Computed values

PbSnTe2 [R-3m] was studied in PBE, where its volume per atom equals 34.2 Å³/atom.

Cd1 In1 [#227] was studied in r²SCAN, where its volume per atom equals 24.6 Å³/atom.

Within HSE06, As2 O6 Pb1 [#162] is found to have a volume per atom of 12.7 Å³/atom.

Al1 N2 Y1 [#156] was studied in PET-MAD-S 1.6 (machine-learned potential), where its volume per atom equals 14.3 Å³/atom.

Br1 Cl1 Pb1 [#62] was studied in rev-vdW-DF2, where its volume per atom equals 27.5 Å³/atom.

Within r²SCAN, I1 Mo1 S1 [#216] is found to have a volume per atom of 23.9 Å³/atom.

H12 Mn1 O12 V3 [#1] was studied in r2SCAN+U+rVV10, where its volume per atom equals 7.6 Å³/atom.

chalcopyrite CuInS2 was studied in PBEsol, where its volume per atom equals 20.8 Å³/atom. When it is measured, the volume is 21.20 Å³/atom (diffraction).

CuAu-ordered GaAlN2 [#115] (-1% biaxial strain in the (001) plane) was studied in PET-MAD-S 1.6 (machine-learned potential), where its volume per atom equals 10.8 Å³/atom.

Within vdW-DF-C09, rock-salt TiN [Fm-3m] is found to have a volume per atom of 9.4 Å³/atom. In experiments on TiN (Fm-3m), the volume is 9.49 Å³/atom (diffraction).

Within PBEsol, C2 Mo1 W1 [#164] is found to have a volume per atom of 10.3 Å³/atom.

Within AM05, fcc Pb is found to have a volume per atom of 31.0 Å³/atom. When it is measured, the volume is 30.33 Å³/atom (diffraction).

Br5 Cs3 I2 Pb2 [#139] was studied in r2SCAN+rVV10, where its volume per atom equals 43.6 Å³/atom.

Mn1 O2 Sr1 [#122] was studied in r2SCAN+U, where its volume per atom equals 15.3 Å³/atom.

Within PBE, RbDyO2 [R-3m] is found to have a volume per atom of 17.5 Å³/atom. Measurements on it find a volume of 16.96 Å³/atom (diffraction).

Within r2SCAN+rVV10, Bi4 Cl5 O8 Y3 [#99] is found to have a volume per atom of 17.3 Å³/atom.

Within PBE, Cu1 La1 Se2 [#14] is found to have a volume per atom of 23.6 Å³/atom. Experiment gives it a volume of 23.06 Å³/atom (diffraction).

Within r²SCAN, Ba2 N2 Ni1 Pt1 [#136] is found to have a volume per atom of 19.7 Å³/atom.

Within r²SCAN, Al1 Co2 Nb1 [#123] is found to have a volume per atom of 12.6 Å³/atom.

Al1 Rh1 Ru1 Ti1 [#99] was studied in r²SCAN, where its volume per atom equals 13.9 Å³/atom.

Within r2SCAN+rVV10, C1 Cl1 La2 N3 [#65] is found to have a volume per atom of 18.0 Å³/atom. In the lab, it shows a volume of 18.23 Å³/atom (293 K, diffraction).

Co1 F4 Rb1 [#123] was studied in r²SCAN, where its volume per atom equals 15.6 Å³/atom.

chalcopyrite AgAlSe2 was studied in r2SCAN+rVV10, where its volume per atom equals 24.3 Å³/atom. Measurements on it find a volume of 23.83 Å³/atom (diffraction).

Pb1 S1 Se1 Zn1 [#156] was studied in PET-OMat-S (machine-learned potential), where its volume per atom equals 28.6 Å³/atom.

Within LDA, Mo2 W1 [#164] is found to have a volume per atom of 15.3 Å³/atom.

Within HSE06, Li2 Na1 Sb2 Y1 [#164] is found to have a volume per atom of 22.7 Å³/atom.

3R-LaCuO2 was studied in PBE, where its volume per atom equals 18.5 Å³/atom. Measurements on it find a volume of 18.10 Å³/atom (diffraction).

Cd1 Cl2 [#166] was studied in PBE+D3(BJ), where its volume per atom equals 25.2 Å³/atom. In the lab, it shows a volume of 24.94 Å³/atom (diffraction).

β-cristobalite SiO2 [#122] (at 8 GPa) was studied in rigid-ion Morse (force field), where its volume per atom equals 11.7 Å³/atom. In experiments on SiO2 (P3221) at ambient pressure, the volume is 12.54 Å³/atom (diffraction).

Ba1 S2 Ti1 [#11] was studied in r²SCAN, where its volume per atom equals 24.0 Å³/atom.

Within PBE, rock-salt ScN [#225] is found to have a volume per atom of 11.5 Å³/atom. In experiments on it, the volume is 11.46 Å³/atom (diffraction).

B2 NiAl [Pm-3m] was studied in PBEsol, where its volume per atom equals 11.7 Å³/atom. Experimentally, NiAl (Pm-3m) has a volume of 11.96 Å³/atom (diffraction).